DFT results

K2Pt (Fm-3m, cubic) was studied in r2SCAN+rVV10, where its calculated density equals 4.35 g/cm3, its decomposition energy (negative if stable) equals 183 meV atom⁻¹ and its cohesive energy (E_coh) equals 2.61 eV atom⁻¹.
Within r2SCAN with spin-orbit coupling, LiPaN2 (R-3m, rhombohedral) is found to have a valence-band-edge spin splitting calculated with r²SCAN of 0.000 meV, a Rashba spin-orbit coupling strength at the top of the valence band in r2SCAN of 0.00 eV Å, a CBM spin splitting (r2SCAN) of 0.000 meV, a Rashba coupling strength αR at the bottom of the conduction band in r2SCAN of 0.00 eV Å and a valley splitting Δv of the valence band edge at the r²SCAN level of 0.000 meV.
Within DFT-r2SCAN, LuAlCO (P63mc, hexagonal) is found to have a calculated density of 7.52 g/cm3, a decomposition energy (negative if stable) of -1 meV atom⁻¹ and a cohesive energy (E_coh) of 6.48 eV atom⁻¹.
ZnGe3AsF (Imma) was studied in DFT-r2SCAN, where its theoretical E_gap equals 0.00 eV.
SmGaO3 (Pnma) was studied in DFT-PBE, where its enthalpy of formation equals -2.63 eV atom⁻¹.
Within r2SCAN+U fit to orders, ZnNi2Co2O5 (I4/mmm, tetragonal) is found to have a Curie–Weiss temperature ΘCW from exchange parameters fitted to magnetic orderings of -244 K.
Ba2ZnCl6 (P21/c, monoclinic) was studied in a hybrid's calculation of manganese's light (HSE06 ΔSCF on r2SCAN+U's structure, scaled to measurement), where its emission energy Eem of Mn²⁺ equals 1.71 eV.
InAlPAs (P3m1, trigonal) (biaxial ε∥ = -1.2%, (0001) plane) was studied in DFT-PBEsol (remark: without LO-TO splitting), where its top zone-centre optical mode equals 411 cm⁻¹.
LuIn3 (Pm-3m, cubic) was studied in PET-OMAD-S (machine-learned potential), where its GH equals 19.85 GPa, its Young's modulus E in the Hill approximation equals 53.84 GPa, its stiffness matrix element C11 equals 81.76 GPa, its stiffness matrix element C12 equals 52.78 GPa, its stiffness matrix element C44 equals 24.51 GPa and its Poisson's ratio νH in the Hill approximation equals 0.356.
Within DFT-r2SCAN, CaCuAl2 (Cmcm, orthorhombic) (element: H) is found to have an average binding energy Eb of H in the voids of the host lattice of 0.19 eV atom⁻¹, a volume increase of the H-filled structure relative to the unfilled host of 0.8 %, a hydrogen atoms accommodated per host formula unit of 0.5, a ΔE vs. competing phases (H-filled host) of 53 meV atom⁻¹ and a magnitude of ΔV per incorporated H atom of 1.3 Å^3.
Within DFT-PBEsol, zinc-blende AlP is found to have an orientation-averaged phonon thermal conductivity at 300 K of 86.42 W/(m·K) and a Tr(κL)/3 at 300 K with zero isotopic mass variance of 86.42 W/(m·K). In the lab, it shows a thermal conductivity of 0.9 W/(cm K) (zincblende).
Within DFT-PBEsol, alpha-KHF2 (I4/mcm) is found to have a GH of 15.03 GPa, a Young's modulus E in the Hill approximation of 38.47 GPa, a stiffness matrix element C11 of 52.36 GPa, a stiffness matrix element C12 of 25.19 GPa and a stiffness matrix element C13 of 15.06 GPa.
Within r2SCAN+rVV10, the (0001) surface of ScZr2Po3Te3 (P-31m) is found to have an E_vac − EF of 5.41 eV.
fcc Al was studied in DFT-r2SCAN, where its electronic density of states near the Fermi level (within about 0.2 eV) equals 0.359 states/eV per atom and its Fermi velocity averaged over the Fermi surface equals 15.46 10⁵ m/s.
Al3PSb2 (I-4m2, tetragonal) was studied in DFT-PBEsol, where its electron effective mass m* equals 0.18 m0.
CeCr2Si2C (P4/mmm, tetragonal) was studied in DFT-r2SCAN, where its enthalpy of formation equals -0.44 eV atom⁻¹.
Within GFN1-xTB (tight binding), δ-TiN (at 5 gigapascals) is found to have a mean atomic volume of 9.0 Å3/atom. In the lab, TiN (Fm-3m) at ambient pressure shows a volume of 9.49 Å³/atom (diffraction).
RbFeCl3 (Amm2, orthorhombic) was studied in r2SCAN+rVV10, where its calculated density equals 3.38 g/cm3 and its cohesive energy (E_coh) equals 3.60 eV atom⁻¹.
NiSi2 (Fm-3m) (at 8 GPa) was studied in DFT (LDA), where its electronic density of states near the Fermi level (within about 0.2 eV) equals 0.285 states/eV per atom and its Fermi velocity averaged over the Fermi surface equals 6.419 10⁵ m/s.
CsYCdSe3 (Cmcm, orthorhombic) was studied in DFT-r2SCAN, where its mean atomic volume equals 32.1 Å3/atom. Experiment gives CsYCdSe3 (Cmcm) a volume of 30.91 Å³/atom (153 K, diffraction).
double perovskite Ba2ScNbO6 (Fm-3m, cubic) was studied in r2SCAN, from the elastic constants, where its compressional wave speed in the polycrystal equals 6.98 km/s, its shear-wave speed in the polycrystal equals 4.08 km/s and its Debye temperature θD calculated from elastic constants equals 559 K.
Within DFT-PBEsol, CdBeSSe (P3m1, trigonal) (remark: doubtful) is found to have an average high-frequency dielectric constant of 6.716 and a mean long-wavelength refractive index of 2.591.
Within DFT-r2SCAN, YNiSi3 (Cmmm, orthorhombic) is found to have a mean atomic volume of 16.2 Å3/atom. Experiment gives YNiSi3 (Amm2) a volume of 16.59 Å³/atom (diffraction).
MnRhPdAs (P4/nmm, tetragonal) was studied in DFT-r2SCAN, where its mean atomic volume equals 14.7 Å3/atom.
NaBeBO3 (Cc) was studied in r2SCAN+rVV10, where its static relative permittivity equals 8.0.
Within DFT-r2SCAN, V4O9 (Cm) is found to have a mean atomic volume of 10.5 Å3/atom. In the lab, V4O9 (Pnma) shows a volume of 11.76 Å³/atom (diffraction).
Within r2SCAN+rVV10, a L10 VPt(100) slab is found to have an E_vac − EF of 4.45 eV.
Within r2SCAN+rVV10, NaNO3 (Pnma, orthorhombic) is found to have an enthalpy of formation of -1.03 eV atom⁻¹. Measurements on NaNO3 (soda niter, R-3c) find a formation enthalpy of -111.82 kcal/mol.
ordered Mg2Sn0.75Si0.25 (Pm-3m, cubic) was studied in PET-OMAD-S (machine-learned potential), where its incompressibility equals 41 GPa.
Within DFT-HSE06, LuInS2 (R-3m) is found to have a theoretical E_gap of 1.25 eV.
Within DFT-r2SCAN, KY2NbO6 (Pnnm, orthorhombic) is found to have a net spin moment of 0.00 Bohr magnetons per atom.
ReIr3 (R-3, rhombohedral) was studied in DFT-r2SCAN, where its calculated density equals 22.21 g/cm3, its decomposition energy (negative if stable) equals 77 meV atom⁻¹, its cohesive energy (E_coh) equals 7.35 eV atom⁻¹ and its total DOS at the Fermi energy equals 0.75 per eV per atom.